Calculated properties

ZnCsPS4 (space group I-4, No. 82) by DFT (PBEsol) -> atomic volume 29 Å3/atom
fluorite cadmium fluoride, pressure: 10 GPa by DFT-LDA -> atomic volume 12 Å3/atom; vs experimental value: CdF2 (Fm-3m) at ambient pressure: volume = 13.03 Å³/atom (diffraction)
half-Heusler lithium zinc arsenide (space group F-43m, No. 216), pressure: 12 GPa by PBEsol+D3 -> atomic volume 14 Å3/atom
GaCuAg (space group P3m1, No. 156) by r2SCAN meta-GGA -> atomic volume 15 Å3/atom